With SevenNet-0 (machine-learned potential), we obtain for K2ZnGeSe4 [P4/nbm] a bulk modulus K of 19 GPa.
Calculations on cubic Li₆RhH₈ [Fm3̄m, No. 225] with PBEsol yield a bulk modulus K of 38 GPa.
With r2SCAN, we obtain for hexagonal MnV₃S₆ [P6₃22, No. 182] a bulk modulus K of 60 GPa.
Calculations on tetragonal CaY₄ [I4/m, No. 87] with PBEsol yield a bulk modulus K of 35 GPa.
Calculations on hexagonal TbPtSn [P6̄2m, No. 189] with r2SCAN yield a bulk modulus K of 120 GPa.
Experimentally, InSb (zincblende, F-43m) has a bulk modulus of 47 GPa. Calculations on InSb-IV [Cmcm] with r²SCAN+rVV10 yield a bulk modulus K of 43 GPa.
Calculations on monoclinic Mg₄Pd₂Au₃ [C2/m, No. 12] with r2SCAN yield a bulk modulus K of 106 GPa.
With r²SCAN+rVV10, we obtain for Ba2BiGeS5 [Cmc21] a bulk modulus K of 44 GPa.
With r2SCAN, we obtain for orthorhombic CaMgGa₆ [Pmm2, No. 25] a bulk modulus K of 55 GPa.
Calculations on tetragonal AgIn₂AsS₂ [I4̄m2, No. 119] with r²SCAN+rVV10 yield a bulk modulus K of 61 GPa.
Measurements on MnFe2O4 (Fd-3m) find a bulk modulus of 185 GPa (spinel). Calculations on spinel MnFe2O4 [Fd-3m] with r²SCAN+U+rVV10 yield a bulk modulus K of 176 GPa.
Calculations on VRuPtPd [Pmmm] with PET-MAD-S 1.6 (machine-learned potential) yield a bulk modulus K of 238 GPa.
Calculations on tetragonal Zr₃TiPd₂ [P4mm, No. 99] with r2SCAN yield a bulk modulus K of 134 GPa.
With r²SCAN+rVV10, we obtain for monoclinic C₇H₆Cl₄N₂O₂ [Cc, No. 9] a bulk modulus K of 14 GPa.
Calculations on triclinic BaSr₂Si₃O₉ [P1̄, No. 2] with r2SCAN yield a bulk modulus K of 75 GPa.
Calculations on hexagonal Ca₅Bi₃O₁₂ [P6̄2m, No. 189] with r2SCAN yield a bulk modulus K of 107 GPa.
Calculations on TiIr2 [Fd-3m] with HSE06 yield a bulk modulus K of 283 GPa.
Calculations on hexagonal Sc₃SnN₂ [P6₃/mmc, No. 194] with PBEsol yield a bulk modulus K of 138 GPa.
With r²SCAN+rVV10, we obtain for orthorhombic NiPS [Pbcn, No. 60] a bulk modulus K of 75 GPa.
In the lab, HfN (rock salt, Fm-3m) shows a bulk modulus of 306 GPa. With r2SCAN, we obtain for HfN [P-6m2] a bulk modulus K of 252 GPa.
Calculations on tetragonal Ni₄Mg₂In₅Sn [P4̄2m, No. 111] with PBEsol yield a bulk modulus K of 85 GPa.
As measured, IrTe2 (Pa-3) has a bulk modulus of 126 GPa (powder). With r2SCAN, we obtain for cubic iridium ditelluride (IrTe₂) [Pa3̄, No. 205] a bulk modulus K of 121 GPa.
With GFN1-xTB (tight binding), we obtain for Al5P3As2 [C2] a bulk modulus K of 69 GPa.
Calculations on monoclinic Y₂Cr₂C₃ [C2/m, No. 12] with r2SCAN yield a bulk modulus K of 131 GPa.
Calculations on orthorhombic La₂PdPtIn₂Ga₄ [C222, No. 21] with PBEsol yield a bulk modulus K of 96 GPa.
Calculations on cubic Ta₃As [Pm3̄n, No. 223] with BEEF-vdW yield a bulk modulus K of 190 GPa.
With PET-OMat-S (machine-learned potential), we obtain for hexagonal HfAuAl [P6̄2m, No. 189] a bulk modulus K of 132 GPa.
In experiments on CuAlSe2 (I-42d), the bulk modulus is 84 GPa (chalcopyrite). Calculations on chalcopyrite copper aluminum selenide with PET-OMAD-S (machine-learned potential) yield a bulk modulus K of 70 GPa.
Calculations on monoclinic Gd(HF)(BF₄)₂F [P2₁/m, No. 11] with r2SCAN yield a bulk modulus K of 49 GPa.
With r2SCAN, we obtain for sulvanite Cu3VS4 [P-43m] a bulk modulus K of 47 GPa.
With r²SCAN+rVV10, we obtain for monoclinic BaP₃ [C2/m, No. 12] a bulk modulus K of 48 GPa.
With r2SCAN, we obtain for tetragonal Th₂Tl [I4/mcm, No. 140] a bulk modulus K of 71 GPa.